Simulation summary

With r2SCAN+rVV10, we obtain for strontium selenite (SrSeO3) [Pnma] an atomic volume of 15.2 Å^3/atom. Measurements on SrSeO3 (P21/m) find a volume of 15.29 Å³/atom (295 K, diffraction). With LDA, we obtain for CuInSSe [Cc] (remark: doubtful: the gap is so narrow that the bands may be crossed or inverted) a calculated band gap of 0.12 eV. As measured, CuInSSe (alloy, I-42d) has a band gap of 1.2 eV. With r2SCAN + SOC, we obtain for Rh5CoY6 [Cmmm] an orbital magnetic moment of cobalt with spins along the b axis of 0.052 Bohr magnetons and a Co orbital moment for magnetization along the a axis of 0.052 Bohr magnetons. Calculations on SnNi2Ca [Pmma] with r2SCAN yield a bare plasma frequency ωpl of 4.09 eV, an RMS Fermi velocity of 3.77 ×10⁵ m/s, a bulk resistivity × electron mean free path of 12.5 ×10⁻¹⁶ Ω m², a minimum plasma frequency of 3.95 eV, a max. plasma freq. of 4.28 eV and a ρλ product along the best axis of 10.4 ×10⁻¹⁶ Ω m². With the RPA on formation and cohesion (on r2SCAN's orbitals), we obtain for Mg3V2O8 [Cmce] a compound formation energy from RPA total energies of -2.751 eV atom⁻¹. With PBEsol, we obtain for AuCu3Al2 [I41/amd] a wavenumber of the lowest-lying optical phonon at the Brillouin zone centre (negative if imaginary) of 60.85 1/cm. With r2SCAN+rVV10, we obtain for C24H34O14 [P-1] a C 2p PDOS per atom integrated over occupied states of 2.6, an occupied C 2p band center relative to the valence band maximum of -4.97 eV, a H 1s PDOS per atom integrated over occupied states of 0.6, an occupied H 1s band center relative to the valence band maximum of -5.68 eV, an O 2p PDOS per atom integrated over occupied states of 4.7 and an occupied O 2p band center relative to the valence band maximum of -4.41 eV. With r2SCAN shifted to the HSE06 gap, we obtain for Ag3AuIn3O8 [P-1] a calculated absorption onset energy minus bandgap of 0.19 eV, a lowest photon energy with direct absorption coefficient α_dir ≥ 10 μm⁻¹ of 1.63 eV, a direct contribution to the absorption coefficient at 589 nm of 1.6 per μm and a photovoltaic efficiency limit of a 0.5 μm film from direct optical transitions of 26.6 %.